| Formula | Space group | System | Method | Result | measured |
|---|---|---|---|---|---|
| C9H5N | P-1 | under 2 GPa pressure | r2SCAN+D3(BJ) | volume 9 Å³ per atom | C9H5N (P-1) at ambient pressure: volume 11.28 Å³/atom (120 K, diffraction) |
| Sr3TeS2 | Immm | Te_S defect | r2SCAN+rVV10 with HSE06 band edges | transition level above valence band (+1/0) 0.01 eV; transition level below conduction band (+1/0) 2.64 eV | - |
| Li2BiIO6 | R-3 | - | r²SCAN | electrons per atom (filled shells, Bi 6s) 1.8; band centre from the valence band top (filled shells, Bi 6s) -7.94 eV; electrons per atom (filled shells, Bi 6p) 1.2; band centre from the valence band top (filled shells, Bi 6p) -4.40 eV; electrons per atom (filled shells, I 5p) 1.4; band centre from the valence band top (filled shells, I 5p) -6.41 eV | - |
| Nb3MoN2 | P3m1 | - | PBEsol | bulk modulus 258 GPa | - |